Calculated properties

MnCu₆Au₂ in No. 12 by DFT-r2SCAN → average QTAIM charge of Mn 0.90 e, average QTAIM charge of Cu 0.08 e, average QTAIM charge of Au -0.68 e
PtTi₉O₂₀ in No. 18 by DFT-r2SCAN → mean atomic volume 10.3 Å³/atom
Ti₃Co₂Ga in No. 123 by DFT-r2SCAN → lowest optical phonon frequency at Γ (imaginary shown as negative) 90.99 cm^-1
Sr₂VO(AsO₄)₂ in No. 9 by DFT-HSE06 → theoretical band gap Eg 3.24 eV
Hg₂O₂HBr in No. 65 by DFT-r2SCAN → energy above the ground-state hull 45 meV per atom, cohesive energy of the solid 2.28 eV per atom, crystal density 7.34 g/cm^3, E_form (SOC) -0.565 eV per atom
GaB₄N₄Sb in No. 44 by DFT-HSE06 → density of states N(E) averaged over approximately EF ± 0.2 eV 0.101 states/eV per atom
Hf₆CuGa₂ in No. 189 by DFT-r2SCAN (remark: metallic, and in good metals electrons carry most of the heat) → bulk/shear modulus ratio 1.78, vl 4.29 km s⁻¹, shear sound velocity 2.43 km s⁻¹, mean sound velocity vm 2.71 km s⁻¹, θD 300 K, κ_min 0.71 W/(m K)
Cd₄TeSe₃ in No. 25 by DFT-r2SCAN → mean static relative permittivity εs 10.2, mean polar phonon frequency 24 meV, mean phonon energy 15 meV
ZrTi₂Ni in No. 63, (110) slab, spin polarization neglected by DFT-r2SCAN → surface formation energy 2.27 J m-2
SmBi₂O₄Cl in No. 123, free holes by r2SCAN + spin-orbit coupling → 300 K Seebeck coefficient when doped to 1e+18 carriers per cubic centimeter 589 uV/K, 300 K Seebeck coefficient when doped to 1e+19 carriers per cubic centimeter 392 uV/K, 300 K Seebeck coefficient when doped to 1e+20 carriers per cubic centimeter 204 uV/K, 300 K Seebeck coefficient when doped to 1e+21 carriers per cubic centimeter 83 uV/K
CCl₄ in No. 14 by r2SCAN+rVV10 → elastic stiffness C11 15.6 GPa, elastic stiffness C12 6.2 GPa, elastic stiffness C13 3.0 GPa, elastic stiffness C22 16.8 GPa, elastic stiffness C23 5.6 GPa, elastic stiffness C33 16.0 GPa
Ag₅Ga₇ in No. 12 by DFT-r2SCAN → average QTAIM charge of Ag -0.15 e, average QTAIM charge of Ga 0.11 e
BaMg₅Si₃ in No. 63, mobile electrons by r2SCAN + spin-orbit coupling (remark: The undoped crystal's own electrons and holes change the coefficient by 10 μV/K or more up to 10¹⁹ per cm³ at 300 K, up to 10²⁰ at 600 K and up to 10²⁰ at 900 K, and the second set's often at heavier doping and lower temperature too. Those values, of which some even have their sign reversed, hang on the overlap, and on giving electrons and holes the same relaxation time. r2SCAN can close a real gap. HSE06 gives these bands a gap of 0.07 eV) → 900 K Seebeck coefficient when doped to 1e+18 carriers per cubic centimeter -9 uV/K, 900 K Seebeck coefficient when doped to 1e+19 carriers per cubic centimeter -16 uV/K, 900 K Seebeck coefficient when doped to 1e+20 carriers per cubic centimeter -75 uV/K, 900 K Seebeck coefficient when doped to 1e+21 carriers per cubic centimeter -82 uV/K
CsYBeF₆ in No. 11 by DFT-r2SCAN → DOS effective mass md* of the conduction band 0.93 mₑ, Nc at 300 K 2.3e+19 cm⁻³, spacing of the two lowest CBs 0.25 eV, effective hole mass 15 mₑ, hole density-of-states effective mass 17 mₑ, Nv at 300 K 1.8e+21 cm⁻³
Ta₂Ge in No. 140 by DFT-r2SCAN → plasma energy ħω_p along a 3.4 eV, ħω_p,c 4.4 eV
NaNpSe₂ in No. 166 by r2SCAN+rVV10 → formation energy from the elements -1.74 eV per atom
β-Ga₂O₃, N_O–Ca_Ga complex by PBE0 (remark: Ca_Ga–N_O(+1) has rearranged away from the named sites; the host may rearrange around Ca_Ga–N_O(+1)) → E(3+/+) - E_VBM 1.56 eV, E(+/−) - E_VBM 2.62 eV
Ca₂AlCrF₁₀ in No. 2, under an applied pressure of 6 GPa by AM05 → largest local spin magnetic moment μ_spin 2.720 Bohr magnetons
C₁₁H₁₁Fe₂NO₇S₂ in No. 2 by r2SCAN+rVV10 → mean Bader basin volume V_Bader of N 10.4 Å^3, mean Bader basin volume V_Bader of H 6.8 Å^3, mean Bader basin volume V_Bader of Fe 9.5 Å^3, mean Bader basin volume V_Bader of C 9.1 Å^3, mean Bader basin volume V_Bader of O 18.8 Å^3, mean Bader basin volume V_Bader of S 22.1 Å^3
Mg₂MnSe₃ in No. 44, two-up, one-down spin sequence by DFT (LDA) → largest local spin magnetic moment μ_spin 4.056 Bohr magnetons, energy difference ΔE with respect to the FM-initialised solution -59.15 meV per Mn atom
Co₂NiPd₃ in No. 156 by EAM (force field) → lowest optical phonon frequency at Γ (imaginary shown as negative) 48.49 cm^-1
Rb₄OBr₂ in No. 139 by r2SCAN+D3(BJ) (remark: doubtful: it includes the strain energy of another functional's geometry) → formation energy from the elements -1.72 eV per atom
Ba₂Pd₂Ag in No. 15 by DFT-r2SCAN → average QTAIM charge of Ba 1.17 e, average QTAIM charge of Pd -0.89 e, average QTAIM charge of Ag -0.57 e
LaSeF in P63/mmc, at 600 K by DFT-r2SCAN → upper cut-off frequency enclosing 50% of the integrated spectral thermal conductivity κ(ω) for 100 nm grains 79 cm^-1, upper cut-off frequency enclosing 90% of the integrated spectral thermal conductivity κ(ω) for 100 nm grains 136 cm^-1
Mg₃IrPt₂In₃ in No. 189 by DFT-r2SCAN → DOS at EF with SOC 0.35 per eV per atom
V3Si2O8 in Pc by r2SCAN+U → largest on-site spin moment (sphere-integrated) 1.94 Bohr magnetons, average spin splitting in the highest 1 eV of occupied states 0.009 eV, average spin splitting in the lowest 1 eV of unoccupied states 0.006 eV, energy change from the most favourable altermagnetic order to the most favourable competing order 1.6 meV per magnetic atom
PbCu3V2O8Cl2 in Ibam by r2SCAN+U → energy above the ground-state hull 0.0 meV per atom, crystal density 4.99 g/cm^3, E_form (SOC) -1.580 eV per atom [observed: density 4.81 g/cm³ (leningradite, single crystal, measured specific gravity)]
Sc3RhIn2 in Cmmm by DFT-r2SCAN → mean atomic volume 20.5 Å³/atom
NiPS₃ in No. 12 by DFT-PBE → unit-cell parameter a 5.830 Å, lattice constant b 10.093 Å, cell length c 7.640 Å, unit-cell angle β 105.58 deg [observed: a = 5.812 Å (on the paper's own axes)]
Y₃Pd₂Cu in No. 11 by DFT-r2SCAN → partial DOS of Y 4d states at EF per eV and Y atom 0.96, partial DOS of Pd 4d states at EF per eV and Pd atom 0.12, partial DOS of Cu 3d states at EF per eV and Cu atom 0.066
Ir₆Zn₅Sn in No. 71 by DFT-r2SCAN → ε2^inter(0.5 eV) 43, ε2^inter(0.75 eV) 19, ε2^inter(1 eV) 11, ε2^inter(1.25 eV) 7.9, ε2^inter(1.5 eV) 7.0, ε2^inter(2 eV) 12
C3H4N3ORbS3 in P-1 by r2SCAN+rVV10 → elastic stiffness C44 7.9 GPa, elastic stiffness C55 12.9 GPa, elastic stiffness C66 5.4 GPa, elastic stiffness C14 1.0 GPa, elastic stiffness C15 2.4 GPa, elastic stiffness C16 -1.3 GPa